Calculated properties

BaZnPb (P6$_{3}$/mmc, No. 194) | r2SCAN+SOC (remark: The undoped crystal's own electrons and holes change the coefficient by 10 μV/K or more up to 10²⁰ per cm³ at 300 K, up to 10²⁰ at 600 K and up to 10²¹ at 900 K, and the second set's often at heavier doping and lower temperature too. Those values, of which some even have their sign reversed, hang on the overlap, and on giving electrons and holes the same relaxation time. r2SCAN can close a real gap) | undoped conductivity over relaxation time (300 K): 28 ×10¹⁸ per Ω m s | undoped conductivity over relaxation time (600 K): 29 ×10¹⁸ per Ω m s | undoped conductivity over relaxation time (900 K): 32 ×10¹⁸ per Ω m s
CaCuScTe3 (Pnma) | r2SCAN+rVV10 | mean Bader charge (Ca): 1.47 e | mean Bader charge (Cu): 0.12 e | mean Bader charge (Sc): 1.69 e | mean Bader charge (Te): -1.09 e
Sn$_{5}$SeS$_{4}$ (C2/m, No. 12) | r2SCAN+SOC (remark: The undoped crystal's own electrons and holes change the coefficient by 10 μV/K or more up to 10¹⁹ per cm³ at 300 K, up to 10²⁰ at 600 K and up to 10²⁰ at 900 K, and the second set's often at heavier doping and lower temperature too. Those values, of which some even have their sign reversed, hang on the gap, and on giving electrons and holes the same relaxation time. r2SCAN usually makes a gap too narrow. HSE06 gives these bands a gap of 0.13 eV) | undoped conductivity over relaxation time (300 K): 0.67 ×10¹⁸ per Ω m s | undoped conductivity over relaxation time (600 K): 5.8 ×10¹⁸ per Ω m s | undoped conductivity over relaxation time (900 K): 14 ×10¹⁸ per Ω m s
α-ZrI2 (P21/m), Te on I's site, site 2e at 0.95 0.25 0.65 | r2SCAN+rVV10 with HSE06 band edges | unpaired electrons (charge 0): 1 | unpaired electrons (charge -1): 0.00
Er$_{5}$Ru$_{2}$O$_{12}$ (C2/m, No. 12) | r2SCAN shifted to the HSE06 gap | refractive index at 589 nm (along c): 2.19 | refractive index at 589 nm (perpendicular to the bc plane): 2.45 | refractive index at 589 nm (along b): 2.75
Li$_{2}$MgGeO$_{4}$ (Pmn2$_{1}$, No. 31), absolute temperature 300 K | r²SCAN | lattice thermal conductivity (a): 25 W/(m K) | lattice thermal conductivity (b): 12 W/(m K) | lattice thermal conductivity (c): 20 W/(m K)
Mn$_{2}$FeNi$_{3}$ (P4/mmm, No. 123) | LDA | magnetic moment: 0.61 μB per atom
NbO/AlN(0001) contact | r²SCAN | interface energy: -1.17 J/m²
SrPt(SO$_{4}$)$_{2}$ (C2/m, No. 12) | r²SCAN | mean Bader charge (Sr): 1.74 e | mean Bader charge (Pt): 1.05 e | mean Bader charge (S): 4.04 e | mean Bader charge (O): -1.36 e
CoMnSeO6 (C2/c) | r2SCAN+U | shear modulus: 86.1 GPa | Young's modulus: 223 GPa | Poisson ratio: 0.29 | density: 5.59 g/cm³ | hydrostatic bulk modulus: 170 GPa | universal anisotropy index: 1.4
BiMgIO$_{6}$ (P312, No. 149), absolute temperature 300 K | r²SCAN | lattice thermal conductivity within one 100 nm grain (a): 3.6 W/(m K) | lattice thermal conductivity within one 100 nm grain (b): 3.6 W/(m K) | lattice thermal conductivity within one 100 nm grain (c): 3.5 W/(m K)
TiGe$_{2}$C$_{3}$ (P6$_{3}$mc, No. 186) | r²SCAN | formation energy: 0.15 eV per atom
IrGa3 (P42/mnm) | r2SCAN shifted to the HSE06 gap | refractive index at 589 nm (across c): 5.06 | refractive index at 589 nm (along c): 3.56
MnAl$_{2}$Te$_{4}$ (I$\bar{4}$, No. 82) | r2SCAN+rVV10 | isochoric specific heat at 298 K: 0.264 J/(g K)
Fe$_{2}$TiO$_{4}$ (P2$_{1}$, No. 4) | r2SCAN+U | mean Bader charge (Fe): 1.45 e | mean Bader charge (Ti): 2.37 e | mean Bader charge (O): -1.31 e
CuPt-ordered Ga$_{2}$AsP (R3m, No. 160), antisite arsenic on the gallium sublattice ($\mathrm{As_{Ga}}$), Wyck. 3a, frac. coords. 0 0 0 | r2SCAN with HSE06 band edges | zero phonon line (hole capture at charge 0): 0.98 eV | relaxation energy (hole capture at charge 0): 0.17 eV | mean phonon energy (hole capture at charge 0): 26 meV | lower bound on the Huang Rhys factor (hole capture at charge 0): 6.5 | classical barrier to nonradiative capture (hole capture at charge 0): 0.97 eV | emission peak if radiative (hole capture at charge 0): 0.81 eV
Ti3Mo3Ga2 (Pmm2) | r²SCAN | magnetic moment: 0.00 μB per atom
Li$_{2}$PtF$_{6}$ (P4$_{2}$/mnm, No. 136), neutral fluorine vacancy ($\mathrm{V_{F}}$) (site 1 of 2), 36-atom host supercell | N12 | net spin moment of the cell: 1 μB | largest spin moment on one atom: 0.615 μB
orthorhombic CaTiO$_{3}$ (Pnma, No. 62) | r²SCAN | formation energy: -3.46 eV per atom; vs observed: formation enthalpy -1661 kJ/mol (298 K, Kubaschewski's thermochemical tables)
HfSn(PO4)2 (C2/m) | r²SCAN | mean Bader charge (Hf): 2.83 e | mean Bader charge (Sn): 1.61 e | mean Bader charge (P): 3.89 e | mean Bader charge (O): -1.53 e
ScCo$_{2}$Ge$_{2}$ (I4/mmm, No. 139) | r²SCAN | permittivity at 633 nm (ε1): -0.16 | permittivity at 633 nm (ε2): 12
AuGaSn (P$\bar{1}$, No. 2) | r²SCAN | electrons per atom (filled shells, Sn 5s): 1.6 | band centre from the Fermi level (filled shells, Sn 5s): -6.89 eV | electrons per atom (filled shells, Sn 5p): 2.4 | band centre from the Fermi level (filled shells, Sn 5p): -3.55 eV
Fr$_{2}$NaPuI$_{6}$ (Fm$\bar{3}$m, No. 225) | r2SCAN+U | energy above hull: 0.0 meV/atom | density: 5.10 g/cm³
Mg3PdIn (C2/m) | r²SCAN | states at the Fermi level: 0.25 per eV per atom